alpha-quartz SiO2 (P3221): theory against experiment

Lattice thermal conductivity at 300 K: calculated: Boltzmann equation in PET-MAD, on a structure that the potential relaxed and DFT didn't, by the Boltzmann equation in a learned potential 6.65 W/(m K); PET-OMat-S (machine-learned potential) 5.615 W/(m K); r²SCAN 6.904 W/(m K); Boltzmann equation in r²SCAN+rVV10 7.96 W/(m K); PET-OMAD-S (machine-learned potential) 5.402 W/(m K); Boltzmann equation in r²SCAN 5.98 W/(m K); GGA-PBEsol 5.184 W/(m K); Boltzmann equation in the hybrid HSE06, by the Boltzmann equation in HSE06 4.74 W/(m K); PET-OMat-S+D3(BJ) (machine-learned potential) 7.313 W/(m K); PET-MAD-S 1.6 (machine-learned potential) 6.502 W/(m K) | experiment: 9 W/(m K) (thermal conductivity, quartz); 7.6 W/(m K) (thermal conductivity, low-quartz, 298 K, average over crystal directions); 7.5 W/(m K) (thermal conductivity, quartz, 298 K)
Highest zone-center phonon (calculated without LO-TO splitting): calculated: CHGNet 0.3.0+D3(BJ) (machine-learned potential) 1095 cm⁻¹; PET-OMAD-S+D3(BJ) (machine-learned potential) 1119 cm⁻¹; PET-OMat-S (machine-learned potential) 1134 cm⁻¹; rigid-ion Morse (force field) 1052 cm⁻¹; r²SCAN 1163 cm⁻¹; PET-OMAD-S (machine-learned potential) 1124 cm⁻¹; PET-MAD-S 1.6 (machine-learned potential) 1114 cm⁻¹; GGA-PBE 1137 cm⁻¹; non-SCC DFTB (tight binding) 1178 cm⁻¹; LDA 1144 cm⁻¹; GGA-PBEsol 1140 cm⁻¹; r²SCAN+D3(BJ)-ATM 1161 cm⁻¹; HSE 1182 cm⁻¹; WC 1093 cm⁻¹ | experiment: 1157 cm⁻¹ (1.5 K, infrared reflectivity fit)
Entropy at 300 K: calculated: r²SCAN 41.64 J/(K mol SiO2); GGA-PBEsol 44.1 J/(K mol SiO2); PET-OMAD-S (machine-learned potential) 44.46 J/(K mol SiO2) | experiment: 10.1 cal/(mol K) (standard entropy, α-quartz, 298 K)
Debye temperature: calculated: GGA-PBEsol 540.3 K; non-SCC DFTB (tight binding) 503.7 K; GGA-PBE 562.2 K; PBE+D3(BJ) 553.1 K; MACE-MPA-0 (machine-learned potential) 564.4 K; SevenNet-l3i5 (machine-learned potential) 552.3 K; r²SCAN 572 K; LDA 502 K; Vashishta (force field) 455.2 K; rigid-ion Morse (force field) 550.2 K; SevenNet-0 (machine-learned potential) 569.8 K; AM05 559.8 K; PET-OMAD-S (machine-learned potential) 551.1 K; CHGNet 0.3.0 (machine-learned potential) 542.2 K | experiment: 572 K (alpha-quartz, single crystal, 298 K, from elastic constants); 586 K (quartz, single crystal); 558 K (α-quartz, low-temperature limit)
C11: calculated: SevenNet-l3i5 (machine-learned potential) 80.14 GPa; GGA-PBEsol 75.01 GPa; AM05 80.4 GPa; MACE-MPA-0 (machine-learned potential) 86 GPa; PET-OMAD-S (machine-learned potential) 79.69 GPa; LDA 73.97 GPa; r²SCAN 85.8 GPa; Vashishta (force field) 68.82 GPa; non-SCC DFTB (tight binding) 73.55 GPa; rigid-ion Morse (force field) 86.56 GPa; GGA-PBE 83.5 GPa; PBE+D3(BJ) 78.58 GPa; SevenNet-0 (machine-learned potential) 82.43 GPa | experiment: 86 GPa (quartz, single crystal, X-cut); 85.1 GPa (α-quartz, single crystal); 86.8 GPa (α-quartz, single crystal, 293 K, ultrasonic)
Cohesive energy: calculated: diffusion Monte Carlo on cohesion (with LDA's fixed nodes) 6.52 eV/atom; GGA-PBE 6.38 eV/atom; r²SCAN 6.47 eV/atom; r²SCAN+rVV10 6.56 eV/atom; the RPA on formation and cohesion (on PBEsol's orbitals) 6.04 eV/atom; the RPA on formation and cohesion (on r²SCAN's orbitals) 6.18 eV/atom; AFQMC on cohesion (with the RPA's size correction) 6.47 eV/atom | experiment: 6.41 eV per atom (α-quartz)
Poisson's ratio: calculated: rigid-ion Morse (force field) 0.105; SevenNet-l3i5 (machine-learned potential) 0.04; MACE-MPA-0 (machine-learned potential) 0.069; non-SCC DFTB (tight binding) 0.018; GGA-PBEsol 0.038; AM05 0.009; Vashishta (force field) 0.212; PET-OMat-S (machine-learned potential) 0.096; LDA 0.173; r²SCAN 0.082; SevenNet-0 (machine-learned potential) 0.058; BKS (force field) 0.121; PBE+D3(BJ) 0.092; GGA-PBE 0.038 | experiment: 0.078 (α-quartz, 293 K, adiabatic, Hill average from single-crystal elastic constants, resonance); 0.08 (α-quartz, isotropic average); 0.082 (trigonal, polycrystal, 293 K)